DFT results

r²SCAN+rVV10 run on NiS (101̄1) (R3m) grown on YOF (0001) (R3̄m) finished: shortest nearest-neighbor distance across the interface = 2.02 angstrom
DFT (r2SCAN) run on monoclinic nickel oxide Ni₅O₆ in C2/m finished: calculated direct gap Eg^dir = 0.29 eV
r²SCAN + spin-orbit coupling run on monoclinic magnesium beryllium selenide MgBeSe₂ in Cm, holes finished: (S²σ/τ)_max at T = 300 K subject to abs(S) ≥ 100 μV/K = 6.8 ×10¹⁰ W/(m K² s)
hybrid DFT (HSE06) run on monoclinic zirconia in P2₁/c, interstitial platinum diffusion, charge state 0 (remark: The lowest form's or the saddle's largest moves, in the smaller cell and then in HSE06, add up to over 0.8 Å, so HSE06's value is less sure) finished: migration barrier in the (1 0 0) plane = 2.31 eV
DFT (r2SCAN) run on monoclinic potassium metaphosphate in P2₁/c finished: K 3p orbital occupancy per atom = 6.0, occupied K 3p band center relative to the valence band maximum = -10.50 eV, P 3p orbital occupancy per atom = 1.2, occupied P 3p band center relative to the valence band maximum = -5.10 eV, O 2p orbital occupancy per atom = 5.0, occupied O 2p band center relative to the valence band maximum = -2.39 eV
r²SCAN+rVV10 run on orthorhombic yttrium copper tin telluride YCuSnTe₃ in Pnma finished: yttrium electric field gradient (Vzz) = -1.65 ×10²¹ V/m², EFG asymmetry (Y) = 0.23, copper electric field gradient (Vzz) = -1.56 ×10²¹ V/m², EFG asymmetry (Cu) = 0.88, magnitude of the Cu quadrupole coupling constant = 8.27 MHz, Cu NQR frequency ν_NQR (highest line) = 4.64 MHz
DFT (r2SCAN) run on tetragonal Hf₂FeAl intermetallic in P4/mmm finished: formation energy = -0.27 eV/atom
r²SCAN+rVV10 run on monoclinic calcium silver lead chloride CaAg₂PbCl₈ in P2/m finished: Ag–Cl nearest-neighbor distance = 2.59 angstrom, Pb–Cl nearest-neighbor distance = 2.67 angstrom, Ca–Cl nearest-neighbor distance = 2.70 angstrom
r²SCAN with HSE06 band edges run on wurtzite aluminum nitride, arsenic incorporated on the nitrogen sublattice (As_N) finished: FWHM at 300 K of the luminescence from electron capture by a centre of charge +1 = 0.54 eV
r²SCAN+rVV10 run on La8P3Te4S in R-3m finished: N(EF) with SOC = 0.39 per eV per atom
DFT (r2SCAN) run on monoclinic CaAsO₂I in P2₁/m finished: distance to the convex hull = 37 meV atom⁻¹, cohesive energy Ec = 4.27 eV/atom, D_calc = 4.42 g/cm³, heat of formation with spin-orbit effects included = -1.887 eV/atom
PET-OMAD-S (machine-learned potential) run on TaWTiRu in F-43m finished: VRH shear modulus G = 81.17 GPa, Hill Young's modulus EH = 217.5 GPa, single-crystal elastic constant C11 = 348.9 GPa, single-crystal elastic constant C12 = 165.5 GPa, single-crystal elastic constant C44 = 74.83 GPa, ν_VRH = 0.340
r²SCAN+rVV10 run on Ba2Bi2O2S3 in C2/m, (010) surface, ending in S (out of Ba2Bi2O2S3) over Ba2Bi2O2S2 (out of Ba2Bi2O2S3) and Ba2Bi2O2S3, from the bulk band edges finished: surface electron affinity = 3.05 eV
r²SCAN+rVV10 with HSE06 band edges run on WSe₂ (0001) (P6₃/mmc) with a WS₂ (0001) (P6₃/mmc) overlayer, fit 2 finished: Ev(WS₂) - Ev(WSe₂) = -0.509 eV, Ec(WS₂) - Ec(WSe₂) = -0.420 eV
DFT (r2SCAN) run on amorphous titanium-copper-boron (57 at.% Ti, 33 at.% Cu and 10 at.% B) (remark: a learned potential made the glass) finished: material density = 5.79 g/cm³
r²SCAN+rVV10 run on β-PtI2 in P21/c finished: C11 = 29.2 GPa, C12 = 15.1 GPa, C13 = 11.3 GPa, C22 = 25.8 GPa, C23 = 10.0 GPa, C33 = 37.8 GPa
r²SCAN+U+rVV10 run on cubic potassium nickel bromide K₂NiBr₆ in Fm3̄m finished: unscreened Drude ħω_p = 1.75 eV, position of the lowest plasmon resonance = 1.54 eV, spectral width of the transmission window above the plasmon = 0.57 eV, fraction of incident sunlight absorbed by an opaque specimen = 72 %, light transmittance τv of a 10 nm layer = 82 %, ⟨ε2^inter⟩ (800–2500 nm) = 9.0
DFT (r2SCAN) run on monoclinic potassium sodium thallium fluoride KNa₂Tl₃F₆ in C2/m finished: magnitude of the Na quadrupole coupling constant = 2.16 MHz, Na NQR frequency ν_NQR (highest line) = 1.21 MHz
r²SCAN+U run on tetragonal BiCoSbO₆ in P4₂nm, T = 600 K finished: lattice heat conductivity = 6.4 W/m-K, phonon thermal conductivity of the isotopically pure crystal = 6.4 W/m-K, lattice contribution to the thermal conductivity with 100 nm grains = 4.5 W/m-K, lattice thermal diffusivity = 2.0 mm²/s, isochoric volumetric heat capacity = 3.20 MJ/(m³ K), heat-capacity-weighted anharmonic linewidth (% of frequency) = 2.7
r²SCAN+rVV10 run on TaC (100) (Fm3̄m) grown on ZnSb₂O₆ (100) (P4₂/mnm) (remark: this method failed a lab check: work of separation) finished: W_sep = 2.30 J/m²
r²SCAN + spin-orbit coupling run on pyrite FeS2 in Pa-3 (remark: The undoped crystal's own electrons and holes change the coefficient by 10 μV/K or more up to 10¹⁸ per cm³ at 600 K and up to 10²⁰ at 900 K, and the second set's often at heavier doping and lower temperature too. Those values, of which some even have their sign reversed, hang on the gap, and on giving electrons and holes the same relaxation time. r2SCAN usually makes a gap too narrow; The holes are so heavy that they may hop rather than move in bands, which the calculation assumes) finished: Seebeck coefficient S (undoped, DOS scattering, 600 K) = -660 uV/K, Seebeck coefficient S (undoped, DOS scattering, 900 K) = -411 uV/K
DFT (r2SCAN) run on NiRhCu3 in Cc finished: intraband plasma frequency = 3.19 eV, rms Fermi velocity ⟨v_F²⟩^(1/2) = 2.52 ×10⁵ m/s, resistivity–mean free path product (ρλ) = 14.7 ×10⁻¹⁶ Ω m², plasma frequency along the direction where it is lowest = 2.69 eV, maximum plasma energy ħω_p = 3.53 eV, resistivity–mean free path product along the best axis = 12.5 ×10⁻¹⁶ Ω m²
hybrid DFT (HSE06) run on tetragonal V₃Cr₂ intermetallic in I4/mmm, iron incorporated on the chromium sublattice (Fe_Cr), on 1 of 10 sublattice sites finished: DOS near EF (about ±0.4 eV) = 0.832 states/eV per atom
DFT (r2SCAN) run on tetragonal Nb₅Mo₄Cu intermetallic in P4/mmm finished: energy width ΔE of the hyperbolic window = 0.00 eV, ⟨ε2^inter⟩ (800–2500 nm) = 58
r²SCAN+rVV10 run on Hf₂N₂S (0001) (P3̄m1) grown on CaZn₂P₂ (0001) (P3̄m1) finished: W_sep = 0.597 J/m², shortest nearest-neighbor distance across the interface = 2.39 angstrom, interface dipole = 0.343 eV
DFT (r2SCAN) run on tetragonal calcium yttrium silicide CaYSi₄ in I4̄m2 finished: orbital-resolved DOS at EF for Ca 3d (eV⁻¹ per Ca atom) = 0.27, orbital-resolved DOS at EF for Y 4d (eV⁻¹ per Y atom) = 0.47, orbital-resolved DOS at EF for Si 3p (eV⁻¹ per Si atom) = 0.18
r²SCAN+rVV10 run on monoclinic barium zinc phosphide BaZnP in C2/m finished: intraband plasma frequency = 0.81 eV, rms Fermi velocity ⟨v_F²⟩^(1/2) = 2.17 ×10⁵ m/s, resistivity–mean free path product (ρλ) = 190 ×10⁻¹⁶ Ω m², plasma frequency along the direction where it is lowest = 0.50 eV, maximum plasma energy ħω_p = 0.95 eV, resistivity–mean free path product along the best axis = 150 ×10⁻¹⁶ Ω m²
MACE-MPA-0 (machine-learned potential) run on trigonal magnesium cadmium zinc selenide MgCd₂Zn₃Se₆ in P3m1 (remark: without LO-TO splitting) finished: highest Γ-point phonon frequency = 298 cm^-1
DFT-PBE run on orthorhombic indium(I) bromide in Cmcm finished: a-axis length = 4.623 angstrom, unit-cell edge length b = 12.655 angstrom, lattice constant c = 4.677 angstrom [lab value: a = 4.46, b = 12.39, c = 4.73 Å (diffraction, on the paper's own axes)]
r²SCAN + spin-orbit coupling run on monoclinic mercury indium tin iodide HgIn₂SnI₄ in C2/m finished: hole-band spin splitting = 0.00 meV, valence-band spin-splitting coefficient α = 0.00 eV Å, conduction band spin-splitting energy = 0.00 meV, CB spin-splitting coefficient α = 0.00 eV Å
DFT (r2SCAN) run on CsCl-type IrGa(211) slab in Pm3̄m finished: E_surf = 1.37 J/m²
r²SCAN+rVV10 run on amorphous Al56Zr26Hf18 oxide (remark: a learned potential made the glass) finished: high-frequency dielectric constant = 3.69, static dielectric constant = 14.8